First-principles data

With HSE06+BSE, we obtain for C8H2Br4O4 (space group C2/m) a binding energy of the lowest direct exciton of 1.483 eV, an energy of the lowest bright exciton of 2.986 eV and a refractive index at 589 nm with excitons of 1.993.
Calculations on scheelite-type CaMoO4 with HSE06+BSE yield a binding energy of the lowest direct exciton of 1.371 eV, an energy of the lowest bright exciton of 3.811 eV and a refractive index at 589 nm with excitons of 2.108. When it is measured, the refractive index is 1.974 (powellite, tetragonal, at 589 nm).
With HSE06+BSE, we obtain for S2Sr (space group I4/mcm) a binding energy of the lowest direct exciton of 0.463 eV and a refractive index at 589 nm with excitons of 2.455.
Calculations on C2H8N2 (space group P2_1/c) with HSE06+BSE yield a binding energy of the lowest direct exciton of 0.981 eV, an energy of the lowest bright exciton of 4.817 eV and a refractive index at 589 nm with excitons of 1.666.
Calculations on BNbO4 (space group F-43m) ((001)-plane biaxial strain: +2%) with HSE06+BSE yield a binding energy of the lowest direct exciton of 2.064 eV, an energy of the lowest bright exciton of 4.149 eV and a refractive index at 589 nm with excitons of 1.769.
Calculations on BaTaSbO6 (space group P312) with HSE06+BSE yield a binding energy of the lowest direct exciton of 0.841 eV, a reflectance at 589 nm of 11.25 % and a refractive index at 589 nm of 2.010.
Calculations on CaO8SrW2 (space group I-4) with HSE06+BSE yield a binding energy of the lowest direct exciton of 1.736 eV, an energy of the lowest bright exciton of 4.582 eV and a refractive index at 589 nm with excitons of 1.981.
Calculations on YNbO4 (space group I41/amd) (+1.5% shear strain between [100] and [001]) with HSE06+BSE yield a binding energy of the lowest direct exciton of 0.831 eV, an energy of the lowest bright exciton of 5.031 eV and a refractive index at 589 nm with excitons of 2.054.
With HSE06+BSE, we obtain for Ba3O9Sn2Ti (space group P-3m1) a binding energy of the lowest direct exciton of 0.605 eV and a refractive index at 589 nm with excitons of 2.261.
With HSE06+BSE, we obtain for Cl2Fr3H (space group P-3m1) a binding energy of the lowest direct exciton of 1.022 eV, an energy of the lowest bright exciton of 2.929 eV and a refractive index at 589 nm with excitons of 1.880.
Calculations on CIN (space group R3m) (at 3 gigapascals) with HSE06+BSE yield a binding energy of the lowest direct exciton of 1.159 eV, an energy of the lowest bright exciton of 4.396 eV and a refractive index at 589 nm with excitons of 2.190.
Calculations on F2O6P2Si (space group P-3) ((0001)-plane biaxial strain: +0.75%) with HSE06+BSE yield a binding energy of the lowest direct exciton of 1.418 eV and a refractive index at 589 nm with excitons of 1.603.
With HSE06+BSE, we obtain for 2H-CuO2Y a binding energy of the lowest direct exciton of 1.075 eV, an energy of the lowest bright exciton of 3.481 eV and a refractive index at 589 nm with excitons of 2.348.
Calculations on Xe (space group P63/mmc) (at 3 GPa) with HSE06+BSE yield a binding energy of the lowest direct exciton of 0.650 eV, an energy of the lowest bright exciton of 6.962 eV and a refractive index at 589 nm with excitons of 1.837. Measurements on Xe (solid, Fm-3m) find an exciton binding energy of 1.02 eV (depends on the exciton model applied). Measurements on Xe (solid, Fm-3m) at ambient pressure find a refractive index of 1.49 (at 488 nm, 60 K).
With HSE06+BSE, we obtain for AlB7N8 (space group P3m1) a binding energy of the lowest direct exciton of 0.943 eV, an energy of the lowest bright exciton of 5.024 eV and a refractive index at 589 nm with excitons of 2.111.
With HSE06+BSE, we obtain for F6NaTa (space group Fm-3m) ((111)-plane biaxial strain: +1%) a binding energy of the lowest direct exciton of 4.628 eV, an energy of the lowest bright exciton of 5.279 eV and a refractive index at 589 nm with excitons of 1.445.
With HSE06+BSE, we obtain for AlH2N (space group P3m1) a binding energy of the lowest direct exciton of 0.993 eV, an energy of the lowest bright exciton of 5.400 eV and a refractive index at 589 nm with excitons of 1.959.
With G0W0+BSE, we obtain for COS (space group R3m) (at 1 gigapascals) a binding energy of the lowest direct exciton of 3.622 eV, an energy of the lowest bright exciton of 7.510 eV and a refractive index at 589 nm with excitons of 1.666. Experiment gives COS (R3m) a refractive index of 1.574 (film, at 670 nm, 50 K, two-angle laser interferometry).
Calculations on Be2F5Rb (space group C2) (sheared by +4.5% between the [010] and [100] axes) with HSE06+BSE yield a binding energy of the lowest direct exciton of 1.952 eV, an energy of the lowest bright exciton of 7.660 eV and a refractive index at 589 nm with excitons of 1.425. As measured, unstrained Be2F5Rb (phase not stated) has a refractive index of 1.332 (mean index).
With HSE06+BSE, we obtain for AlC2O6Rb (space group R-3) a binding energy of the lowest direct exciton of 3.114 eV, an energy of the lowest bright exciton of 5.893 eV and a refractive index at 589 nm with excitons of 1.669.
With HSE06+BSE, we obtain for AuCuI4RbTl (space group C2) (ε_[100] = +1%, uniaxial) a binding energy of the lowest direct exciton of 1.268 eV.
Calculations on Ba2CCl2N2 (space group C2/m) (in the Sr2CN2Cl2 lattice) with HSE06+BSE yield a binding energy of the lowest direct exciton of 1.115 eV, an energy of the lowest bright exciton of 4.801 eV and a refractive index at 589 nm with excitons of 1.983.
Calculations on BBe2F2FrO3 (space group R32) ((0001)-plane biaxial strain: +2%) with HSE06+BSE yield a binding energy of the lowest direct exciton of 0.988 eV and a refractive index at 589 nm with excitons of 1.593.
Calculations on F6Rb2Ti (space group Fm-3m) (in the Cs2TiF6 lattice) with HSE06+BSE yield a binding energy of the lowest direct exciton of 4.297 eV, an energy of the lowest bright exciton of 3.525 eV, a reflectance at 589 nm of 3.833 % and a refractive index at 589 nm of 1.487.